Calculated properties

Compound & Symmetry & Case & measured & Theory & Remark & Result \\
\hline
Sr6SnO8 & Fm-3m & holes & - & r2SCAN + spin-orbit coupling & - & highest power factor over relaxation time (300 K) 29 ×10¹⁰ W/(m K² s); highest power factor over relaxation time (600 K) 43 ×10¹⁰ W/(m K² s); highest power factor over relaxation time (900 K) 46 ×10¹⁰ W/(m K² s) \\
AcCrO4 & I41/amd & - & - & r2SCAN+U shifted to the HSE06 gap & - & refractive index at long wavelengths 1.98; electronic permittivity 3.91; refractive index at 589 nm 2.04; birefringence at long wavelengths 0.134; birefringence at 589 nm 0.124; onset of direct absorption at 1 per μm 2.37 eV \\
CuAg14Ge & Amm2 & - & - & r2SCAN meta-GGA & - & volume 16.9 Å³ per atom \\
cubic C (100)/ScNbO4 (010) interface & - & - & - & r2SCAN+rVV10 & - & work of separation 2.30 J/m²; shortest distance across 1.43 Å; interface dipole 1.99 eV \\
MgInGaSe4 & I-4 & - & - & r2SCAN+rVV10 & - & electron mass (in the ab plane) 0.19 m_e; electron mass (along c) 0.22 m_e \\
V6CoPt & Pm-3 & - & - & r2SCAN meta-GGA & - & magnetisation 0.091 T; spin polarisation at Fermi level 36 % \\
Sc4AsTe4 & C2/m & - & - & HSE06 hybrid DFT & - & calculated band gap 0.00 eV \\
CoSb3Se3S5 & Cm & - & - & rev-vdW-DF2 & - & formation energy -0.25 eV per atom \\
ordered In0.25Ga0.5Al0.25As & Pmm2 & - & - & r2SCAN meta-GGA & - & volume 24.1 Å³ per atom \\
YCoZn4 & F-43m & - & - & r2SCAN+rVV10 & doubtful: the gap is so narrow that the bands may be inverted & hole mass (harmonic mean over directions) 0.205 m_e \\
Ba3SrTa2O9 & P-3m1 & - & - & GW (G₀W₀@r2SCAN) & - & calculated band gap 5.56 eV \\
Ti2ReB2 & P4/mbm & (211) surface & - & r2SCAN meta-GGA & - & surface energy 3.47 J/m² \\
TbCo4B & P6/mmm & - & - & r2SCAN meta-GGA & - & mean Bader basin volume (Tb) 15.2 Å³; mean Bader basin volume (Co) 12.6 Å³; mean Bader basin volume (B) 8.3 Å³ \\
Pr3NiGa10 & Pmmm & - & - & r2SCAN meta-GGA & - & plasma energy (a) 4.1 eV; plasma energy (b) 4.1 eV; plasma energy (c) 2.1 eV \\
Ge/Cd0.625Mg0.375S on GaAs(110) & - & - & - & HSE06 + spin-orbit coupling & - & hole barrier from the first layer into the second 2.26 eV; calculated first layer's gap 0.711 eV; calculated second layer's gap 2.81 eV \\
CdPuO2(TeO3)2 & C2/m & - & - & r2SCAN+rVV10 & - & energy above hull 97 meV/atom; cohesive energy 4.46 eV/atom; density 6.69 g/cm³; formation energy with spin-orbit coupling -1.742 eV/atom \\
Cs2Pr2PaS6 & C2/m & - & - & r2SCAN+rVV10 & - & electron density of states mass 0.80 m_e; effective density of conduction states at 300 K 1.8e+19 per cm³; distance to the next conduction band of its spin 0.10 eV; distance to the conduction bottom of the other spin 0.07 eV; hole mass 27 m_e; hole density of states mass 8.3 m_e \\
Cs4Pb3F10 & I4/mmm & - & - & HSE06 hybrid DFT & - & calculated band gap 4.09 eV \\
Bi2RuO6 & P42/mnm & at T = 300 K & - & r2SCAN meta-GGA & metallic, and in good metals electrons carry most of the heat; the lattice part leaves out scattering by electrons, so may be too high & lattice thermal conductivity (a) 3.1 W/(m K); lattice thermal conductivity (b) 3.1 W/(m K); lattice thermal conductivity (c) 3.3 W/(m K) \\
Sr3YCoO6 & R-3c & - & - & r2SCAN+U shifted to the HSE06 gap & - & refractive index at 589 nm (across c) 1.99; refractive index at 589 nm (along c) 2.09 \\
C10H18F6N4Si & P21/c & - & - & r2SCAN+rVV10 shifted to the HSE06 gap & - & refractive index at long wavelengths 1.59; electronic permittivity 2.52; refractive index at 589 nm 1.61; birefringence at long wavelengths 0.196; birefringence at 589 nm 0.211; Abbe number 45 \\
ZnGa2Se4 & P-42m & Ga antisite on the Zn site & - & DD-RSH-CAM & - & transition level above valence band (+1/0) 2.58 eV; transition level below conduction band (+1/0) 0.02 eV \\
In0.4375Al0.5625P/Al0.8125Ga0.1875As on GaAs(001) & - & - & - & HSE06 + spin-orbit coupling & - & hole barrier from the first layer into the second -0.359 eV; calculated first layer's gap 2.177 eV; calculated second layer's gap 1.967 eV \\
In3As2 & P-3m1 & - & - & MACE-MPA-0 (machine-learned potential) & doubtful: it relaxed to a cell whose proportions differ from the given one's by over 8%; without LO-TO splitting & highest zone-center phonon 147 cm⁻¹ \\
Rb2CuMnS4 & Fddd & - & - & r2SCAN+rVV10 & - & calculated least direct gap 0.49 eV \\
Mn3FeAl4 & P4/mmm & - & - & PBEsol+SOC & - & magnetic moment 0.76 μB per atom \\
YCu3Te3 & R-3 & - & - & r2SCAN shifted to the HSE06 gap & - & refractive index at 589 nm (across c) 4.35; refractive index at 589 nm (along c) 4.41 \\
Li7OF5 & Cmcm & - & - & r2SCAN + spin-orbit coupling & - & valence spin splitting 0.00 meV; valence spin splitting coefficient α 0.00 eV Å; conduction spin splitting 0.00 meV; conduction spin splitting coefficient α 0.00 eV Å \\
Ag2O & Fm-3m & - & Ag2O (Pn-3m): volume = 17.50 Å³/atom (diffraction) & MACE-MPA-0 (machine-learned potential) & - & volume 15.9 Å³ per atom \\
LiSeF5 & Cc & - & - & r2SCAN meta-GGA & - & field gradient Vzz (Li) 0.04 ×10²¹ V/m²; field gradient's asymmetry (Li) 0.85; quadrupole coupling size (Li) 0.039 MHz; highest NQR line (Li) 0.022 MHz; field gradient Vzz (Se) -24.7 ×10²¹ V/m²; field gradient's asymmetry (Se) 0.08 \\
Rb3Y3PuSe8 & R-3m & - & - & r2SCAN+rVV10 & - & magnetisation 0.097 T \\
rhombohedral GeTe & - & substitutional Mg on the Ge site, at the chemical potential limit most favorable to the defect & - & r2SCAN+rVV10 with HSE06 band edges & - & formation energy with Fermi level at valence band top (charge 0) 0.36 eV; formation energy with Fermi level at valence band top (charge -2) 2.39 eV \\